Calculated properties

Q: What does r²SCAN+U give for Mg2MnAsO6 in P1?
A: The bandgap pressure coefficient α$_{P}$ is -2.4 meV/GPa, the calculated dE_g/d ln V is 0.42 eV, the calculated direct-gap volume deformation potential a$_{V}$ is 0.51 eV, the logarithmic volume derivative of the magnetic moment is 0.31 and the K is 176 GPa.

Q: What does r2SCAN give for Fe$_{2}$MgSr$_{4}$O$_{6}$S$_{2}$ in P-4m2, tetragonal?
A: The bandgap pressure coefficient α$_{P}$ is -16.4 meV/GPa, the calculated dE_g/d ln V is 1.46 eV, the calculated direct-gap volume deformation potential a$_{V}$ is 1.15 eV, the logarithmic volume derivative of the magnetic moment is 0.17 and the K is 89.1 GPa.

Task: estimate the r2SCAN result for CsNaHfF6 in P-31c.
Answer: bandgap pressure coefficient α$_{P}$ 84.9 meV/GPa, calculated dE_g/d ln V -1.68 eV, calculated direct-gap volume deformation potential a$_{V}$ -1.68 eV and K 19.8 GPa

Q: What does r2SCAN give for Sr3CoON2 in P4/mmm?
A: The bandgap pressure coefficient α$_{P}$ is -34.3 meV/GPa, the calculated dE_g/d ln V is 2.72 eV, the calculated direct-gap volume deformation potential a$_{V}$ is 1.18 eV, the logarithmic volume derivative of the magnetic moment is 0.15 and the K is 79.3 GPa.

Q: What does r2SCAN give for InGaF6 in P-31c?
A: The bandgap pressure coefficient α$_{P}$ is 44.5 meV/GPa, the calculated dE_g/d ln V is -1.93 eV, the calculated direct-gap volume deformation potential a$_{V}$ is -3.09 eV and the K is 43.3 GPa.

Q: What does r²SCAN+rVV10 give for PbTe in I4/mmm?
A: The bandgap pressure coefficient α$_{P}$ is -443 meV/GPa, the calculated dE_g/d ln V is 9.33 eV, the calculated direct-gap volume deformation potential a$_{V}$ is 4.59 eV and the K is 21.1 GPa.
Measurements on PbTe (Fm-3m) find a pressure slope of the gap of -70 meV/GPa and a bulk modulus of 39.8 GPa.

Q: What does r²SCAN+rVV10 give for C10H12CdN4O4 in P-1?
A: The bandgap pressure coefficient α$_{P}$ is -50.6 meV/GPa, the calculated dE_g/d ln V is 0.64 eV, the calculated direct-gap volume deformation potential a$_{V}$ is 0.53 eV and the K is 12.7 GPa.

Q: What does r2SCAN give for La$_{5}$SrF$_{17}$ in Cm, monoclinic?
A: The bandgap pressure coefficient α$_{P}$ is 30.3 meV/GPa, the calculated dE_g/d ln V is -2.81 eV, the calculated direct-gap volume deformation potential a$_{V}$ is -2.49 eV and the K is 92.8 GPa.